With r²SCAN+rVV10, we obtain for Cd2KCsSb2 [#164] a dE_g/dP of 124 meV/GPa, a theoretical band gap volume deformation potential of -2.52 eV, a theoretical direct band gap deformation potential ∂E_g,dir/∂ln V of -2.52 eV and a K of 20.3 GPa.
Calculations on Sn2Rh3Ca [#183] with DFT-PBEsol yield a lowest q = 0 optical phonon frequency ν_opt (minus sign if imaginary) of 66.62 cm^-1.
With DFT (r2SCAN), we obtain for NiSi2 (nickel disilicide) [#225] a lightness in the CIE L*a*b* color space of 73, an a* of -1, a CIE b* of -7 and a C*_ab of 7.
Calculations on SiBr3 [R-3] with rev-vdW-DF2 yield a bulk modulus B_0 of 9 GPa.
With DFT (r2SCAN), we obtain for Cu2SrBS4 [#121] an average volume of strontium atoms by Bader partitioning of 17.1 Å3, an average volume of copper atoms by Bader partitioning of 13.8 Å3, an average volume of boron atoms by Bader partitioning of 3.6 Å3 and an average volume of sulfur atoms by Bader partitioning of 22.9 Å3.
Calculations on BiLa4PTe2 [#10] with r²SCAN+rVV10 yield an interband ε_2 at 0.5 eV of 12, an interband ε_2 at 0.75 eV of 8.9, an interband ε_2 at 1 eV of 4.8, an interband ε_2 at 1.25 eV of 2.2, an interband ε_2 at 1.5 eV of 1.5 and an interband ε_2 at 2 eV of 4.6.
With DFT (r2SCAN), we obtain for OsMnLiO6 [#5] a density-of-states mass of conduction electrons of 9.3 m₀, a N_C (300 K) of 7.2e+20 cm⁻³, a separation between the lowest conduction band and the next one of the same spin of 0.12 eV, a m_h of 7.1 m₀, a hole DOS effective mass of 8.6 m₀ and a 300 K effective density of valence-band states N_V of 6.4e+20 cm⁻³.
With DFT (r2SCAN), we obtain for GaCuNiCa2 [#44] (remark: metallic, and in good metals electrons carry most of the heat) a B/G of 2.02, a longitudinal wave velocity of 4.60 km/s, a v_t of 2.51 km/s, an average sound velocity of 2.80 km/s, a Debye temperature (Θ_D) of 308 K and a minimum lattice thermal conductivity κ_min of 0.73 W/(m·K).
With DFT (r2SCAN), we obtain for SnGaLa2 [#38] a density of electronic states at ε_F of 0.45 per eV per atom.
With DFT (r2SCAN), we obtain for ZnAg2 [#12] an interband ε_2 at 0.5 eV of 94, an interband ε_2 at 0.75 eV of 42, an interband ε_2 at 1 eV of 20, an interband ε_2 at 1.25 eV of 16, an interband ε_2 at 1.5 eV of 9.9 and an interband ε_2 at 2 eV of 4.6.
In the lab, unstrained Ir (Fm-3m) shows a band gap of 0 eV (a metal, no gap). Calculations on fcc iridium (+1.6% biaxial strain parallel to (111), zero out-of-plane strain) with DFT-PBEsol yield a theoretical energy gap of 0.0 eV.
When Mg2GeO4 (Fd-3m) is measured, the volume is 10.01 Å³/atom (diffraction). With r²SCAN, at 300 K with vibrations, we obtain for spinel magnesium orthogermanate a r2SCAN volume at 300 K including vibrational effects of 10.14 Å^3/atom.
With r²SCAN+rVV10, we obtain for Rb4N2Cl3 [C2/c] a 300 K effective density of valence-band states N_V of 7.6e+20 cm⁻³ and a splitting between the top valence band and the next same-spin band of 0.00 eV.
Calculations on Rh5B2 [#15] with DFT (r2SCAN) yield a Re(ε) at 633 nm of -12 and an imaginary part of the dielectric function at 633 nm of 22.
Calculations on the indium arsenide/Al0.375Ga0.625As0.0625Sb0.9375 interface on a (110) GaSb substrate with HSE06 + SOC yield a conduction band offset (Al0.375Ga0.625As0.0625Sb0.9375 relative to InAs) of 1.169 eV, a valence band offset (InAs relative to Al0.375Ga0.625As0.0625Sb0.9375) of -0.419 eV, a theoretical bandgap of InAs of 0.253 eV and a theoretical bandgap of Al0.375Ga0.625As0.0625Sb0.9375 of 1.004 eV.
Calculations on Mo4PaO12 [#139] with r²SCAN+U yield a net magnetic moment μ of 0.3 Bohr magnetons per atom.
Calculations on rhombohedral CuScO2 (-1.2% [0001] uniaxial strain) with DFT (r2SCAN) yield a lowest q = 0 optical phonon frequency ν_opt (minus sign if imaginary) of 130.4 cm^-1, an orientation-averaged phonon thermal conductivity at 300 K of 24.89 W/(m·K), an in-plane (⊥ c) lattice thermal conductivity at 300 K of 21.93 W/(m·K), a lattice contribution to the c-axis thermal conductivity at 300 K of 30.79 W/(m·K) and an average lattice thermal conductivity of the isotopically pure crystal at 300 K of 25.55 W/(m·K).
Calculations on MgNaSb [#129] with r²SCAN and r²SCAN+rVV10 yield a maximum polar-mode LO frequency ω_LO of 288 cm^-1.
Calculations on C2H10Li2N2O8S2 [#15] with r²SCAN+rVV10 yield an electron effective mass parallel to the layers of 0.73 m₀, a density-of-states mass of conduction electrons of 1.2 m₀, a N_C (300 K) of 3.3e+19 cm⁻³, a CB1–CB2 separation of 0.30 eV, a m_h of 28 m₀ and an effective mass of holes within the layers of 25 m₀.
Calculations on CuScOSe [#129] with hybrid DFT (HSE06) yield a volume per atom of 15 Å^3/atom.
Calculations on a cobalt disilicide contact to indium arsenide (100) with DFT (r2SCAN) yield an interfacial energy per unit area (γ_int) of 1.61 J m⁻².
Calculations on the NaP15(1-10) surface [#2] (terminated by half a plane of Na over P) with r²SCAN+rVV10 yield an out-of-plane displacement of outer sodium atoms (positive away from the slab centre) of -0.68 Å.
Calculations on BaMnB2O6 [#148] with r²SCAN+U yield a CBM effective mass of 3.50 m₀.
Calculations on CoWP [#189] with DFT (r2SCAN) yield an interband ε_2 at 0.5 eV of 57, an interband ε_2 at 0.75 eV of 30, an interband ε_2 at 1 eV of 38, an interband ε_2 at 1.25 eV of 34, an interband ε_2 at 1.5 eV of 35 and an interband ε_2 at 2 eV of 20.